formula	symmetry	system	functional	result	measured
MgSe	Cmc2<sub>1</sub>	-	DFT (PBEsol)	mean linear thermal expansion coefficient at 300 K 3.784 10⁻⁶/K; mean Grüneisen parameter at 300 K 0.373; heat capacity at constant pressure at 300 K 46.06 J/(mol K); entropy at 298.15 K 66.94 J/(mol K)	MgSe (rock salt, Fm-3m): heat capacity = 47.98 J/(mol K) (298 K), standard entropy = 62.76 J/(mol K) (298 K)
BeAl2SnAs4	I-4	temperature: 300	PET-MAD, anharmonic (SCPH), at 300 K, on a structure that the potential relaxed and DFT didn't	volume at 300 K by SCPH in a learned potential 22.80 Å³ per atom; vibrational entropy at 300 K by SCPH in a learned potential 220.8 J/(mol K)	-
alpha-GaF<sub>3</sub>	-	-	PET-OMAD-S (machine-learned potential)	mean linear thermal expansion coefficient at 300 K 22.53 10⁻⁶/K; thermal expansion coefficient across the c axis at 300 K 34.59 10⁻⁶/K; thermal expansion coefficient along the c axis at 300 K -1.591 10⁻⁶/K; mean Grüneisen parameter at 300 K 0.734; heat capacity at constant pressure at 300 K 83.60 J/(mol K); entropy at 298.15 K 88.08 J/(mol K)	heat capacity = 88.8 J/(mol K), standard entropy = 96 J/(mol K) (298 K)
AlNaSeS	Ima2	element: Na	PBEsol, harmonic, at constant volume	harmonic heat capacity at 298 K by PBEsol 90.8 J/(mol K)	-
PdTbP	P6<sub>3</sub>/mmc	-	PBEsol, quasi-harmonic to first order, at constant pressure, with the electrons' part, if any	heat capacity at constant pressure at 300 K by PBEsol 72.0 J/(mol K)	-
InTl<sub>3</sub>Cl<sub>6</sub>	R-3	-	PBEsol, harmonic, at constant volume	harmonic heat capacity at 298 K by PBEsol 242 J/(mol K)	-
NdOsRhB2	Fdd2	-	PBEsol, quasi-harmonic to first order, at constant pressure, with the electrons' part, if any	heat capacity at constant pressure at 300 K by PBEsol 103.0 J/(mol K)	-
BaLiSb	P6<sub>3</sub>/mmc	-	DFT (PBEsol)	lowest optical phonon at the zone centre (negative if imaginary) 64.03 cm⁻¹; mean linear thermal expansion coefficient at 300 K 13.81 10⁻⁶/K; thermal expansion coefficient across the c axis at 300 K 21.57 10⁻⁶/K; thermal expansion coefficient along the c axis at 300 K -1.705 10⁻⁶/K; mean Grüneisen parameter at 300 K 1.064; heat capacity at constant pressure at 300 K 71.31 J/(mol K)	-
Ga<sub>2</sub>Sr	P6/mmm	-	PET-OMAD-S (machine-learned potential)	lowest optical phonon at the zone centre (negative if imaginary) 79.94 cm⁻¹; mean linear thermal expansion coefficient at 300 K 24.86 10⁻⁶/K; thermal expansion coefficient across the c axis at 300 K 25.81 10⁻⁶/K; thermal expansion coefficient along the c axis at 300 K 22.95 10⁻⁶/K; mean Grüneisen parameter at 300 K 1.727; heat capacity at constant pressure at 300 K 75.33 J/(mol K)	-
Li<sub>2</sub>O	Fm-3m	-	DFT (PBE)	mean linear thermal expansion coefficient at 300 K 20.92 10⁻⁶/K; mean Grüneisen parameter at 300 K 1.397; heat capacity at constant pressure at 300 K 54.78 J/(mol K); entropy at 298.15 K 38.07 J/(mol K)	linear thermal expansion coefficient = 33.6 10⁻⁶/K (300 to 1280 K, mean linear coefficient), heat capacity = 54.1 J/(mol K) (298 K), standard entropy = 37.6 J/(mol K) (cubic, 298.15 K)
Au<sub>4</sub>Zr	I4/m	element: Au	PBEsol, harmonic, at constant volume	harmonic heat capacity at 298 K by PBEsol 121.5 J/(mol K)	-
γ-MoC	P-6m2	-	PET-OMAD-S (machine-learned potential)	entropy at 298.15 K 28.22 J/(mol K)	MoC (phase not stated): standard entropy = 34.309 J/(mol K) (298 K)
HfGa<sub>2</sub>O<sub>4</sub>	P2/m	-	PBEsol, quasi-harmonic to first order, at constant pressure	heat capacity at constant pressure at 300 K by PBEsol 137.2 J/(mol K)	-
Ti<sub>2</sub>HfC<sub>3</sub>	I4/mmm	-	DFT (PBEsol)	lowest optical phonon at the zone centre (negative if imaginary) 180.0 cm⁻¹; mean linear thermal expansion coefficient at 300 K 5.727 10⁻⁶/K; mean Grüneisen parameter at 300 K 1.587; heat capacity at constant pressure at 300 K 108.84 J/(mol K); entropy at 298.15 K 92.58 J/(mol K)	-
Ru<sub>2</sub>LaSi<sub>2</sub>	I4/mmm	-	PBEsol with the coupling to phonons	Sommerfeld coefficient γ 5.79 mJ/(mol K²)	Sommerfeld coefficient = 6.5 mJ/(mol K²) (ThCr2Si2 type)
Mn<sub>3</sub>CaBa<sub>3</sub>O<sub>9</sub>	P-6m2	-	PET-OMat, harmonic, at constant volume, on a structure that the potential relaxed and DFT didn't	harmonic heat capacity at 298 K by a learned potential 331 J/(mol K)	-
TlZnCuP<sub>4</sub>	I-4m2	element: Tl	a learned potential, harmonic, on a structure that the potential relaxed and DFT didn't	ratio of the lowest phonon gap's upper edge to its lower (1 if there is no gap) by a learned potential 1.1; zero-point energy by a learned potential 39.1 meV per atom; vibrational entropy at 298 K by a learned potential 241.5 J/(mol K); mean frequency of Tl's vibrations by a learned potential 29 cm⁻¹; root-mean-square displacement of Tl along one axis at 298 K by a learned potential 0.214 Å	-
CsErCdTe3	Cmcm	element: Cs	a learned potential, harmonic, on a structure that the potential relaxed and DFT didn't	ratio of the lowest phonon gap's upper edge to its lower (1 if there is no gap) by a learned potential 1; zero-point energy by a learned potential 16.9 meV per atom; vibrational entropy at 298 K by a learned potential 293.4 J/(mol K); mean frequency of Cs's vibrations by a learned potential 54 cm⁻¹; root-mean-square displacement of Cs along one axis at 298 K by a learned potential 0.160 Å	-
La4SbP3	Pm-3m	-	DFT (PBEsol)	mean linear thermal expansion coefficient at 300 K 10.23 10⁻⁶/K; mean Grüneisen parameter at 300 K 1.573; heat capacity at constant pressure at 300 K 193.28 J/(mol K); entropy at 298.15 K 290.48 J/(mol K)	-
Al<sub>4</sub>Y<sub>5</sub>Ca<sub>3</sub>	P4/mmm	element: Ca	PET-MAD, harmonic, on a structure that the potential relaxed and DFT didn't	ratio of the lowest phonon gap's upper edge to its lower (1 if there is no gap) by a learned potential 1.13; zero-point energy by a learned potential 28.3 meV per atom; vibrational entropy at 298 K by a learned potential 432 J/(mol K); mean frequency of Ca's vibrations by a learned potential 125 cm⁻¹; mean force constant of Ca by a learned potential 40 N/m; root-mean-square displacement of Ca along one axis at 0 K by a learned potential 0.0621 Å	-
AlCa<sub>2</sub>SbO<sub>6</sub>	P2<sub>1</sub>/c	element: Sb	r2SCAN, harmonic, at constant volume	harmonic heat capacity at 298 K by r2SCAN 187 J/(mol K)	-
hcp Zr	-	at 1.5 GPa	DFT (PBEsol)	lowest optical phonon at the zone centre (negative if imaginary) 66.00 cm⁻¹; mean linear thermal expansion coefficient at 300 K 4.788 10⁻⁶/K; mean Grüneisen parameter at 300 K 0.794; heat capacity at constant pressure at 300 K 24.95 J/(mol K); entropy at 298.15 K 40.62 J/(mol K)	Zr (P63/mmc) at ambient pressure: Grüneisen parameter = 0.771, heat capacity = 24.8 J/(mol K) (293 K, labelled c_v in source); Zr (hexagonal, P63/mmc) at ambient pressure: linear thermal expansion coefficient = 5.89 10⁻⁶/K, standard entropy = 39 J/(mol K)
B2 CsCl	-	at 4.5 GPa	DFT (PBEsol)	mean electronic relative permittivity 3.328; mean linear thermal expansion coefficient at 300 K 20.67 10⁻⁶/K; mean Grüneisen parameter at 300 K 1.788; heat capacity at constant pressure at 300 K 50.14 J/(mol K); entropy at 298.15 K 86.54 J/(mol K); long-wavelength refractive index (mean over directions) 1.824	CsCl (Pm-3m) at ambient pressure: electronic permittivity = 2.6 (table mostly at 300 K), linear thermal expansion coefficient = 53 10⁻⁶/K, Grüneisen parameter = 1.97 (at normal volume (V/V0 = 1)), refractive index = 1.6418 (at 589 nm); CsCl (bcc, Pm-3m) at ambient pressure: heat capacity = 52.5 J/(mol K) (298 K); CsCl (cubic, Pm-3m) at ambient pressure: standard entropy = 101.2 J/(mol K) (298 K)
CuRh2O4	I41/amd	double counting: following, kelvin: 600	PBEsol+DMFT at 600 K	magnetic ions' share of the states at the poorer edge of the gap by DMFT, taken as 0 if there is no gap or a wide band sets it 0.0 %; electronic heat capacity coefficient by DMFT 20.3 mJ/(mol K²)	-
Ga<sub>4</sub>AsN<sub>3</sub>	P-43m	-	DFT (PBEsol)	mean linear thermal expansion coefficient at 300 K 5.890 10⁻⁶/K; mean Grüneisen parameter at 300 K 0.997; heat capacity at constant pressure at 300 K 162.24 J/(mol K); entropy at 298.15 K 173.84 J/(mol K)	-
Ga4As3Sb	P3m1	-	DFT (PBEsol)	lowest optical phonon at the zone centre (negative if imaginary) 39.58 cm⁻¹; mean linear thermal expansion coefficient at 300 K 6.014 10⁻⁶/K; thermal expansion coefficient across the c axis at 300 K 5.990 10⁻⁶/K; thermal expansion coefficient along the c axis at 300 K 6.063 10⁻⁶/K; mean Grüneisen parameter at 300 K 0.704; heat capacity at constant pressure at 300 K 188.16 J/(mol K)	-
NaNbO3	R3c	-	PET-OMAD-S (machine-learned potential)	mean linear thermal expansion coefficient at 300 K 9.239 10⁻⁶/K; mean Grüneisen parameter at 300 K 1.107; heat capacity at constant pressure at 300 K 101.05 J/(mol K); entropy at 298.15 K 106.95 J/(mol K)	NaNbO3 (rhombic, Pbcm): standard entropy = 117 J/(mol K) (298 K)
fluorite-type PtGa2	Fm-3m	-	PET-OMAD-S (machine-learned potential)	lowest optical phonon at the zone centre (negative if imaginary) 169.4 cm⁻¹; mean linear thermal expansion coefficient at 300 K 12.32 10⁻⁶/K; mean Grüneisen parameter at 300 K 1.988; heat capacity at constant pressure at 300 K 73.53 J/(mol K); entropy at 298.15 K 116.31 J/(mol K)	-
Be<sub>23</sub>Hf<sub>6</sub>	Fm-3m	-	a learned potential, harmonic, at constant volume, on a structure that the potential relaxed and DFT didn't	harmonic heat capacity at 298 K by a learned potential 519 J/(mol K)	-
zinc-blende GaP	-	-	PET-OMAD-S (machine-learned potential)	mean linear thermal expansion coefficient at 300 K 4.882 10⁻⁶/K; mean Grüneisen parameter at 300 K 0.635; heat capacity at constant pressure at 300 K 44.02 J/(mol K); entropy at 298.15 K 54.12 J/(mol K)	linear thermal expansion coefficient = 4.65 10⁻⁶/K (300 K), Grüneisen parameter = 0.76 (high-temperature value, thermal expansion), heat capacity = 44.1 J/(mol K) (zincblende, 298.15 K), standard entropy = 12.4 cal/(mol K) (298 K)
Na6Mn5Te8	C2	-	a learned potential, harmonic, on a structure that the potential relaxed and DFT didn't	ratio of the lowest phonon gap's upper edge to its lower (1 if there is no gap) by a learned potential 1; zero-point energy by a learned potential 21.4 meV per atom; vibrational entropy at 298 K by a learned potential 844 J/(mol K)	-
ThCr2Si2-type Co<sub>2</sub>ScSi<sub>2</sub>	-	element: Sc	r2SCAN+rVV10, harmonic	ratio of the lowest phonon gap's upper edge to its lower (1 if there is no gap) by r2SCAN 1.3; zero-point energy by r2SCAN 53.3 meV per atom; vibrational entropy at 298 K by r2SCAN 106.0 J/(mol K); mean frequency of Sc's vibrations by r2SCAN 189 cm⁻¹; mean force constant of Sc by r2SCAN 99 N/m; root-mean-square displacement of Sc along one axis at 0 K by r2SCAN 0.0455 Å	-